C16H14Cl2N2 [P-1] was studied in r²SCAN+rVV10, where its electrons per atom (filled shells, Cl 3p) equals 5.1 and its band centre from the valence band top (filled shells, Cl 3p) equals -3.89 eV.
the zinc palladium scandium fluoride ZnPdScF$_{7}$ [P2$_{1}$/c] was studied in r²SCAN, where its density equals 4.50 g/cm³, its energy above competing phases equals 32 meV/atom and its cohesive energy equals 4.45 eV/atom.
Within r²SCAN+rVV10, the barium copper indium selenide BaCu$_{2}$InSe$_{4}$ [I$\bar{4}$2m] is found to have an electrons per atom (filled shells, Ba 5p) of 6.0, a band centre from the Fermi level (filled shells, Ba 5p) of -12.53 eV, an electrons per atom (filled shells, Cu 3d) of 9.7, a band centre from the Fermi level (filled shells, Cu 3d) of -2.23 eV, an electrons per atom (filled shells, In 5s) of 1.0 and a band centre from the Fermi level (filled shells, In 5s) of -6.45 eV.
the barium lanthanum sulfide BaLa$_{3}$S$_{4}$ [P6$_{3}$/mmc] was studied in r²SCAN+rVV10, where its reflectance (450 nm) equals 14 %, its reflectance (550 nm) equals 9 %, its reflectance (633 nm) equals 36 % and its reflectance (650 nm) equals 44 %.
Within CHGNet 0.3.0+D3(BJ) (machine-learned potential), RbIBr$_{2}$ [R$\bar{3}$m] (uniaxial strain ε = -1.2% along [0001]) is found to have a volume of 51.5 Å³ per atom.
The (331) surface of Lu2AgZn [Fm-3m] was studied in r²SCAN, where its work function equals 3.42 eV.
A fluorine-on-selenium substitution in Cu$_{2}$HgSiSe$_{2}$S$_{2}$ [Fmm2] (Δμ at the growth limit of lowest defect ΔH$_{f}$) was studied in r²SCAN with HSE06 band edges (remark: further charges may be stable), where its formation energy with Fermi level in mid gap equals 1.05 eV.
Within an estimate of Ce³⁺'s light (PBEsol ΔSCF and a learned potential's force constants), the yttrium zirconium fluoride YZrF$_{7}$ [P2$_{1}$] (remark: in a strongly distorted host) is found to have an estimated Stokes shift of Ce³⁺ of 0.29 eV and an estimated width of each of Ce³⁺'s two emission bands at 300 K of 232 meV.
Within r²SCAN+SOC, hole transport in K$_{2}$SO$_{3}$ [P$\bar{3}$m1] (remark: The holes are so heavy that they may hop rather than move in bands, which the calculation assumes) is found to have a highest power factor over relaxation time (300 K) of 7.3 ×10¹⁰ W/(m K² s), a highest power factor over relaxation time (600 K) of 11 ×10¹⁰ W/(m K² s) and a highest power factor over relaxation time (900 K) of 12 ×10¹⁰ W/(m K² s).
Within r²SCAN, intermetallic Sc$_{6}$Fe$_{2}$Au [Immm] is found to have a log moment slope with log volume of 1.24 and a hydrostatic bulk modulus of 74.1 GPa.
the rubidium strontium mercury fluoride Rb$_{3}$SrHg$_{2}$F$_{9}$ [P$\bar{3}$m1] was studied in r²SCAN, where its electron density of states mass equals 0.56 m_e, its effective density of conduction states at 300 K equals 1e+19 per cm³, its distance to the next conduction band equals 2.31 eV, its hole mass equals 2.0 m_e, its hole density of states mass equals 10 m_e and its effective density of valence states at 300 K equals 8e+20 per cm³.
Within r²SCAN, the calcium magnesium cobalt oxide CaMg$_{14}$CoO$_{16}$ [Pmmm] is found to have a mean field temperature of 190 K, a Curie Weiss temperature of -178 K, a magnon bandwidth of 34 meV, a fastest magnon speed of 22 km/s and a slowest magnon speed of 1.4 km/s.
monoclinic Bi₂IrCa₈ [C2/m, #12] was studied in r²SCAN, where its site moments (Ir) equals 0.12 μB.
Within r²SCAN, Sc6Ge2SiSe3 [C2/m] is found to have a unscreened plasma energy of free electrons of 2.52 eV, a least unscreened plasma energy over polarisations of 2.29 eV, a lowest plasmon of 17.46 eV, a sunlight absorbed by an opaque piece of 56 %, a daylight through a 10 nm film of 36 % and a width of hyperbolic range of 0.00 eV.
PbV2O6 [Pnma] was studied in r²SCAN, where its field gradient Vzz (Pb) equals -8.31 ×10²¹ V/m² and its field gradient's asymmetry (Pb) equals 0.87.
Within r²SCAN+rVV10, ordered K$_{1.5}$Na$_{0.5}$NpTe$_{3}$ [C2/m] is found to have a cohesive energy of 3.65 eV/atom, a density of 5.32 g/cm³ and a formation energy with spin-orbit coupling of -1.244 eV/atom.